DFT results

With r²SCAN+SOC, we obtain for Ba2CoB2O6 [#166] (+3.6% biaxial strain in the (0001) plane) a total magnetic moment per atom of 0.3 μB/atom.

With r2SCAN, we obtain for La2RhZn3Ge4 [#115] an occupation n_5d per La atom of 2.3, an EF-referenced center of mass of the occupied La 5d partial DOS of -2.76 eV, an occupation n_4f per La atom of 0.2, an EF-referenced center of mass of the occupied La 4f partial DOS of -1.73 eV, an occupation n_4d per Rh atom of 8.5 and an EF-referenced center of mass of the occupied Rh 4d partial DOS of -2.28 eV.

With r²SCAN+rVV10, we obtain for CaHAt2 [#2] an unsigned quadrupole coupling constant (QCC) of H of 0.223 MHz and a highest H NQR frequency of 0.168 MHz.

Calculations on C16H11CdIN2O [#2] with r²SCAN+rVV10 yield a C24 of -0.9 GPa, a C25 of -2.4 GPa, a C26 of 1.2 GPa, a C34 of -7.4 GPa, a C35 of 2.0 GPa and a C36 of -0.6 GPa.

With r2SCAN, we obtain for the Re7Ni9(111) surface [#139] a workfunction of 5.2 eV.

With HSE06, we obtain for a neutral vacant Ni site (Va_Ni) in SrCa2LaNi [#123] (30-atom cell) a density of states within about 0.4 eV of the Fermi energy of 0.737 states/eV per atom.

With r²SCAN+rVV10, we obtain for In2GeTe [I-42d] (at 300 K) a phonon frequency at which cumulative κ_lat reaches 50% of the total of 31 cm⁻¹ and a phonon frequency at which cumulative κ_lat reaches 90% of the total of 73 cm⁻¹.

With r2SCAN, we obtain for Ir4Pt [I4/m] a shear modulus of 201 GPa, a Young's modulus (Y) of 506 GPa, a ν of 0.26, a density ρ of 22.2 g/cm3, a B of 356 GPa and a universal anisotropy index A^U of 0.16.

Calculations on Ca4Zn [#139] with PBEsol yield a heat of formation of -0.1 eV/atom.

Calculations on Ag2TiTe3 [C2/m] with r²SCAN+rVV10 yield a hull distance of 42 meV atom⁻¹, a cohesive energy of 3.54 eV/atom, a density ρ of 6.84 g/cm3 and a formation energy per atom including spin-orbit coupling of -0.408 eV/atom.

With r2SCAN, we obtain for RuIr [#51] a volume-specific absorption cross-section σ_abs/V of a small sphere in H₂O (400–700 nm) of 6.1 μm²/μm³ and a volume-specific absorption cross-section σ_abs/V of a small sphere in H₂O (700–1350 nm) of 3.2 μm²/μm³.

With r2SCAN, we obtain for Ta2Fe3Ge [P63/mmc] an average vacancy-set energy of 2.39 eV.

Calculations on amorphous Ge45Te39Se16 with r²SCAN with HSE06's shift (remark: a learned potential made the glass) yield an index of refraction at 1550 nm of 4.233.

Calculations on RbCaSb [#129] with r²SCAN+rVV10 and r²SCAN yield a frequency ω of the strongest infrared-active mode of 171 cm⁻¹, an intensity of the strongest infrared line of 270 km/mol, an IR intensity summed over all modes of 386 km/mol and a highest polar LO phonon frequency of 199 cm⁻¹.

With r2SCAN, we obtain for the SrMg11Ag(010) surface [#12] (outermost layer half a plane of Mg, subsurface 2 Mg and 2 Mg and, on the other side, outermost layer half a plane of Mg, subsurface SrMgAg) an average surface energy of 0.83 J/m2 and an azimuthally averaged mean surface stress (tensile > 0) of 0.5 N/m.

With r2SCAN, we obtain for TiNb3In [C2/m] an occupation n_3d per Ti atom of 2.8, an EF-referenced center of mass of the occupied Ti 3d partial DOS of -1.31 eV, an occupation n_4d per Nb atom of 4.3, an EF-referenced center of mass of the occupied Nb 4d partial DOS of -1.71 eV, an occupation n_5s per In atom of 1.0 and an EF-referenced center of mass of the occupied In 5s partial DOS of -6.45 eV.

Calculations on BaCaCu2Si2 [P-3m1] with r2SCAN yield an unsigned quadrupole coupling constant (QCC) of Ca of 1.10 MHz, a highest Ca NQR frequency of 0.236 MHz, a principal EFG component Vzz at the Cu site of 4.04 ×10²¹ V/m², an asymmetry parameter η of the Cu EFG tensor of 0.00, an unsigned quadrupole coupling constant (QCC) of Cu of 21.5 MHz and a highest Cu NQR frequency of 10.7 MHz.

Calculations on BiTeO4F [C2/m] with r2SCAN yield a hull distance of 138 meV atom⁻¹, a cohesive energy of 3.65 eV/atom, a density ρ of 5.72 g/cm3 and a formation energy per atom including spin-orbit coupling of -1.163 eV/atom.

Calculations on BaAcN4 [#12] with r2SCAN yield a maximum atomic magnetic moment μ_max of 0.22 μB, a magnetisation μ0M of 0.00 T, an absolute spin polarisation at the Fermi level of 0.00 % and an E(lowest non-FM order) − E(FM) of -14 meV per magnetic atom.

With r²SCAN with HSE06 band edges, we obtain for a Sn atom occupying an In lattice site (Sn_In) in 2H-copper indium oxide (in the growth that favours it most) a charge-state +1 formation energy (EF at the VB maximum) of -0.40 eV and a charge-state 0 formation energy (EF at the VB maximum) of 1.19 eV.

Calculations on Ba3Sr2InAl5 [#187] with r2SCAN (remark: metallic, and in good metals electrons carry most of the heat) yield a ratio of bulk to shear moduli (K/G) of 1.62, a compressional wave velocity of 3.76 km/s, a transverse sound velocity of 2.19 km/s, a mean sound velocity vm of 2.43 km/s, a Debye temp. of 229 K and a glass limit of κ_lat of 0.45 W/(m K).

With r2SCAN, we obtain for osmium diantimonide (OsSb2) [#58] a ⟨q_Bader⟩(Os) of -0.57 e and a ⟨q_Bader⟩(Sb) of 0.29 e.

Calculations on NaCrSi2O6 [C2/c] with r²SCAN+U yield a compression modulus of 133 GPa. Experimentally, it has a bulk modulus of 134 GPa (with a fitted pressure derivative of 2.0, by high-pressure x-ray diffraction, on a single crystal).

Calculations on Sc2Pd2BiSb [#6] with r2SCAN yield a hull distance of 1 meV atom⁻¹, a cohesive energy of 4.54 eV/atom, a density ρ of 8.01 g/cm3 and a formation energy per atom including spin-orbit coupling of -1.000 eV/atom.